formula; symmetry; case; method; result; lab value
CdCl2; R-3m; sheet, 3 layers; r2SCAN+D3(BJ); cleavage energy 0.2 J/m2; -
EuAl₂Ge₂; P3̄m1; -; DFT (r2SCAN); "shear modulus 43.7 GPa; Young's modulus 107 GPa"; -
P₂Se₂S; C2; -; r2SCAN+rVV10; volume 25 Å³/atom; -
MnOs₃; Pmma; -; DFT (r2SCAN); "density 18.99 g/cm³; cohesive energy 6.91 eV/atom; states at Fermi level 0.59 per eV per atom"; -
Sr7Ag2Al12O24; R3m; -; r2SCAN with independent particles and HSE06's gap; "electronic permittivity by independent particles 3.06; Abbe number 3.7; spread of the onset of absorption between polarisations 0.06 eV; limiting solar efficiency of a film 500 nm thick 6.2 %; absorption coefficient at 589 nm 0.00 per μm"; -
Ti₅MoSi₄; P4/m; -; DFT (r2SCAN); "density 4.99 g/cm³; cohesive energy 5.56 eV/atom; states at Fermi level 0.47 per eV per atom"; -
hcp Sr; P63/mmc; -; DFT (r2SCAN); "resistivity from phonons at 300 K (in the basal plane) 12.72 μΩ cm; electron-phonon coupling constant λ 0.082; electrons' mean free path at 300 K 27.95 nm"; Sr (fcc, Fm-3m): resistivity = 13.4 μΩ cm (293 K)
Be2(BO3)(ClO2); C2; -; r2SCAN+rVV10; "lowest optical vibration 114 cm⁻¹; highest vibration at Γ, with the longitudinal shift 1409 cm⁻¹; total width of the hyperbolic ranges 283 cm⁻¹; lowest polar vibration 652 cm⁻¹"; -
DyBS₃; R3̄; -; r2SCAN+rVV10; formation energy -1.3 eV/atom; -
half-Heusler ScNiSb; -; +1.2% uniaxial strain along [001]; PET-OMat-S+D3(BJ) (machine-learned potential); "energy relative to the unstrained cell 1.556 meV/atom; uniaxial stress, positive in tension 2.262 GPa"; -
cubic SrF2; Fm-3m; at 5 GPa; PET-OMAD-S (machine-learned potential); volume 15 Å³/atom; SrF2 (Fm-3m) at ambient pressure: volume = 15.54 Å³/atom (diffraction)
Cu2GaAlTe4; I-42m; -; r2SCAN+rVV10; volume 27 Å³/atom; -
aluminum arsenide (AlAs); -; -1% uniaxial strain along [111]; DFT (PBEsol); "hole mass (harmonic mean over directions) 0.235 m_e; energy relative to the unstrained cell 0.917 meV/atom; uniaxial stress, positive in tension -1.247 GPa"; -
thallium(III) selenide (Tl₂Se₃); C2/c; -; hybrid DFT (HSE06); calculated band gap 1.1 eV; -
ThSnS; P4/nmm; -; phonons alone in r2SCAN, at 300 K; mean free path of electrons at 300 K in r2SCAN 15.1 nm; -
KScSn₂O₆; Amm2; -; DFT (r2SCAN); hole mass (harmonic mean over directions) 1.581 m_e; -